DFT results

Ti4W (space group P2_1/m) by r2SCAN meta-GGA => W-site V_zz 18.2 ×10²¹ V/m², quadrupole asymmetry parameter for tungsten 0.55
CuNiY (space group Pmma) by r2SCAN meta-GGA => Y-site V_zz -3.91 ×10²¹ V/m², quadrupole asymmetry parameter for yttrium 0.23, Ni-site V_zz 1.77 ×10²¹ V/m², quadrupole asymmetry parameter for nickel 0.81, absolute value of the nuclear quadrupole coupling constant of nickel 6.92 MHz, Ni NQR frequency ν_NQR (highest line) 3.82 MHz
NaVO2 (space group C2/m) by r2SCAN+U => Na-site V_zz -1.23 ×10²¹ V/m², quadrupole asymmetry parameter for sodium 0.17, absolute value of the nuclear quadrupole coupling constant of sodium 3.10 MHz, Na NQR frequency ν_NQR (highest line) 1.56 MHz, V-site V_zz -6.40 ×10²¹ V/m², quadrupole asymmetry parameter for vanadium 0.91
B3Eu4LiN6 (space group Im-3m) by r2SCAN meta-GGA => Li-site V_zz 0.00 ×10²¹ V/m², Eu-site V_zz -18.1 ×10²¹ V/m², quadrupole asymmetry parameter for europium 0.00, absolute value of the nuclear quadrupole coupling constant of europium 394 MHz, Eu NQR frequency ν_NQR (highest line) 118 MHz, B-site V_zz -3.39 ×10²¹ V/m²
Cu4Ge2ScSi2Y2 (space group Immm) by r2SCAN meta-GGA => Cu-site V_zz -2.17 ×10²¹ V/m², quadrupole asymmetry parameter for copper 0.57, absolute value of the nuclear quadrupole coupling constant of copper 11.5 MHz, Cu NQR frequency ν_NQR (highest line) 6.07 MHz, Ge-site V_zz 9.49 ×10²¹ V/m², quadrupole asymmetry parameter for germanium 0.50
AlNb5Sn2 (space group I4/mcm) by r2SCAN meta-GGA => Al-site V_zz 0.77 ×10²¹ V/m², quadrupole asymmetry parameter for aluminum 0.00, absolute value of the nuclear quadrupole coupling constant of aluminum 2.73 MHz, Al NQR frequency ν_NQR (highest line) 0.820 MHz, Sn-site V_zz 10.7 ×10²¹ V/m², quadrupole asymmetry parameter for tin 0.01
Y4GaC2S (space group P-6m2) by r2SCAN meta-GGA => S-site V_zz 2.00 ×10²¹ V/m², quadrupole asymmetry parameter for sulfur 0.00, absolute value of the nuclear quadrupole coupling constant of sulfur 3.35 MHz, S NQR frequency ν_NQR (highest line) 1.68 MHz
Y6Ru5Ga (space group Immm) by r2SCAN meta-GGA => Ga-site V_zz 1.41 ×10²¹ V/m², quadrupole asymmetry parameter for gallium 0.09, absolute value of the nuclear quadrupole coupling constant of gallium 5.84 MHz, Ga NQR frequency ν_NQR (highest line) 2.92 MHz
MgRh2Sb (space group I4/mmm) by r2SCAN meta-GGA => Sb-site V_zz -4.01 ×10²¹ V/m², quadrupole asymmetry parameter for antimony 0.00, absolute value of the nuclear quadrupole coupling constant of antimony 52.6 MHz, Sb NQR frequency ν_NQR (highest line) 15.8 MHz
Br4I2Rb2W (space group I4/mmm) by r2SCAN+U+rVV10 => I-site V_zz 40.8 ×10²¹ V/m², quadrupole asymmetry parameter for iodine 0.00, absolute value of the nuclear quadrupole coupling constant of iodine 678 MHz, I NQR frequency ν_NQR (highest line) 203 MHz, Br-site V_zz 26.3 ×10²¹ V/m², quadrupole asymmetry parameter for bromine 0.39
MnRh4Sn3Sr2 (space group P-4m2) by r2SCAN meta-GGA => Sr-site V_zz 0.85 ×10²¹ V/m², quadrupole asymmetry parameter for strontium 0.72, absolute value of the nuclear quadrupole coupling constant of strontium 6.23 MHz, Sr NQR frequency ν_NQR (highest line) 0.993 MHz, Mn-site V_zz 2.35 ×10²¹ V/m², quadrupole asymmetry parameter for manganese 0.00
Fe3NiP8 (space group P2/m) by r2SCAN meta-GGA => Ni-site V_zz 2.08 ×10²¹ V/m², quadrupole asymmetry parameter for nickel 0.61, absolute value of the nuclear quadrupole coupling constant of nickel 8.16 MHz, Ni NQR frequency ν_NQR (highest line) 4.33 MHz
NaHg2IO6 (space group R-3) by r2SCAN meta-GGA => Na-site V_zz 0.149 ×10²¹ V/m², quadrupole asymmetry parameter for sodium 0.00, absolute value of the nuclear quadrupole coupling constant of sodium 0.374 MHz, Na NQR frequency ν_NQR (highest line) 0.187 MHz, quadrupole asymmetry parameter for iodine 0.00
SrLaPt8B2 (space group P6/mmm) by r2SCAN meta-GGA => Sr-site V_zz 7.56 ×10²¹ V/m², quadrupole asymmetry parameter for strontium 0.00, absolute value of the nuclear quadrupole coupling constant of strontium 55.7 MHz, Sr NQR frequency ν_NQR (highest line) 9.29 MHz, La-site V_zz 17.2 ×10²¹ V/m², quadrupole asymmetry parameter for lanthanum 0.00
K3ScSe6U2 (space group C2/m) by r2SCAN+rVV10 => Sc-site V_zz -0.145 ×10²¹ V/m², quadrupole asymmetry parameter for scandium 0.23, absolute value of the nuclear quadrupole coupling constant of scandium 0.773 MHz, Sc NQR frequency ν_NQR (highest line) 0.165 MHz
MnNiSe3 (space group R-3) by r2SCAN meta-GGA => Ni-site V_zz -0.43 ×10²¹ V/m², quadrupole asymmetry parameter for nickel 0.00, absolute value of the nuclear quadrupole coupling constant of nickel 1.68 MHz, Ni NQR frequency ν_NQR (highest line) 0.842 MHz, Mn-site V_zz 0.43 ×10²¹ V/m², quadrupole asymmetry parameter for manganese 0.00
C14H13N3O (space group P2_1) by r2SCAN+rVV10 => O-site V_zz 17.3 ×10²¹ V/m², quadrupole asymmetry parameter for oxygen 0.67, absolute value of the nuclear quadrupole coupling constant of oxygen 10.7 MHz, O NQR frequency ν_NQR (highest line) 2.99 MHz
Br4CuKSr (space group P2_1/m) by r2SCAN+rVV10 => K-site V_zz -0.82 ×10²¹ V/m², quadrupole asymmetry parameter for potassium 0.39, absolute value of the nuclear quadrupole coupling constant of potassium 1.19 MHz, K NQR frequency ν_NQR (highest line) 0.611 MHz, Sr-site V_zz 4.50 ×10²¹ V/m², quadrupole asymmetry parameter for strontium 0.60
GeN2SiV4 (space group P-6m2) by r2SCAN meta-GGA => Ge-site V_zz -19.2 ×10²¹ V/m², quadrupole asymmetry parameter for germanium 0.00, absolute value of the nuclear quadrupole coupling constant of germanium 91.1 MHz, Ge NQR frequency ν_NQR (highest line) 15.2 MHz, Si-site V_zz -7.49 ×10²¹ V/m², quadrupole asymmetry parameter for silicon 0.00
Cu2GaPd (space group P4/mmm) by r2SCAN meta-GGA => Cu-site V_zz -3.79 ×10²¹ V/m², quadrupole asymmetry parameter for copper 0.62, absolute value of the nuclear quadrupole coupling constant of copper 20.2 MHz, Cu NQR frequency ν_NQR (highest line) 10.7 MHz, Pd-site V_zz -6.56 ×10²¹ V/m², quadrupole asymmetry parameter for palladium 0.00
AsCLa3 (space group Cmcm) by r2SCAN+rVV10 => C-site V_zz -0.29 ×10²¹ V/m², quadrupole asymmetry parameter for carbon 0.46, As-site V_zz -5.12 ×10²¹ V/m², quadrupole asymmetry parameter for arsenic 0.37, absolute value of the nuclear quadrupole coupling constant of arsenic 38.5 MHz, As NQR frequency ν_NQR (highest line) 19.7 MHz
AgLiO2 (space group P4_2/mmc) by r2SCAN meta-GGA => Li-site V_zz -0.078 ×10²¹ V/m², quadrupole asymmetry parameter for lithium 0.00, absolute value of the nuclear quadrupole coupling constant of lithium 0.075 MHz, Li NQR frequency ν_NQR (highest line) 0.038 MHz, Ag-site V_zz 7.38 ×10²¹ V/m², quadrupole asymmetry parameter for silver 0.13
EuPaP2 (space group R-3m) by r2SCAN meta-GGA => Eu-site V_zz -2.43 ×10²¹ V/m², quadrupole asymmetry parameter for europium 0.00, absolute value of the nuclear quadrupole coupling constant of europium 53.1 MHz, Eu NQR frequency ν_NQR (highest line) 15.9 MHz, P-site V_zz 0.56 ×10²¹ V/m², quadrupole asymmetry parameter for phosphorus 0.00
LaCo2C2 (space group I4/mmm) by r2SCAN meta-GGA => La-site V_zz -17.7 ×10²¹ V/m², quadrupole asymmetry parameter for lanthanum 0.00, absolute value of the nuclear quadrupole coupling constant of lanthanum 88.0 MHz, La NQR frequency ν_NQR (highest line) 18.9 MHz, Co-site V_zz -1.06 ×10²¹ V/m², quadrupole asymmetry parameter for cobalt 0.00
KNa3Au2As2 (space group Pm) by r2SCAN meta-GGA => K-site V_zz -1.15 ×10²¹ V/m², quadrupole asymmetry parameter for potassium 0.68, absolute value of the nuclear quadrupole coupling constant of potassium 1.67 MHz, K NQR frequency ν_NQR (highest line) 0.898 MHz
As2SbSn3 (space group Fmm2) by r2SCAN+rVV10 => Sb-site V_zz -9.82 ×10²¹ V/m², quadrupole asymmetry parameter for antimony 0.08, absolute value of the nuclear quadrupole coupling constant of antimony 129 MHz, Sb NQR frequency ν_NQR (highest line) 38.6 MHz, As-site V_zz -4.84 ×10²¹ V/m², quadrupole asymmetry parameter for arsenic 0.41
BiVO4 (space group Pbcn) by r2SCAN meta-GGA => Bi-site V_zz 11.4 ×10²¹ V/m², quadrupole asymmetry parameter for bismuth 0.82, absolute value of the nuclear quadrupole coupling constant of bismuth 117 MHz, Bi NQR frequency ν_NQR (highest line) 18.3 MHz, V-site V_zz -3.65 ×10²¹ V/m², quadrupole asymmetry parameter for vanadium 0.57; vs measured: BiVO4 (C2/c): field gradient asymmetry = 0.38 (for V, by solid-state ⁵¹V NMR, on a polycrystal)
AgBa2Rh (space group R3m) by r2SCAN+rVV10 => Rh-site V_zz 5.30 ×10²¹ V/m², quadrupole asymmetry parameter for rhodium 0.00, Ag-site V_zz 11.7 ×10²¹ V/m², quadrupole asymmetry parameter for silver 0.00
In2S2Se (space group I4_1md) by r2SCAN+rVV10 => S-site V_zz -4.62 ×10²¹ V/m², quadrupole asymmetry parameter for sulfur 0.34, absolute value of the nuclear quadrupole coupling constant of sulfur 7.76 MHz, S NQR frequency ν_NQR (highest line) 3.95 MHz
BaCuGeIn2 (space group I4mm) by r2SCAN meta-GGA => Ba-site V_zz 5.91 ×10²¹ V/m², quadrupole asymmetry parameter for barium 0.00, absolute value of the nuclear quadrupole coupling constant of barium 33.7 MHz, Ba NQR frequency ν_NQR (highest line) 16.9 MHz, Cu-site V_zz -1.70 ×10²¹ V/m², quadrupole asymmetry parameter for copper 0.00
La4AlSnO (space group Cmcm) by r2SCAN meta-GGA => Al-site V_zz -0.76 ×10²¹ V/m², quadrupole asymmetry parameter for aluminum 0.70, absolute value of the nuclear quadrupole coupling constant of aluminum 2.71 MHz, Al NQR frequency ν_NQR (highest line) 0.754 MHz, Sn-site V_zz -5.69 ×10²¹ V/m², quadrupole asymmetry parameter for tin 0.80
CoFe6Ru (space group R-3m) by r2SCAN meta-GGA => Co-site V_zz 0.04 ×10²¹ V/m², Ru-site V_zz -0.28 ×10²¹ V/m², quadrupole asymmetry parameter for ruthenium 0.00, absolute value of the nuclear quadrupole coupling constant of ruthenium 3.10 MHz, Ru NQR frequency ν_NQR (highest line) 0.930 MHz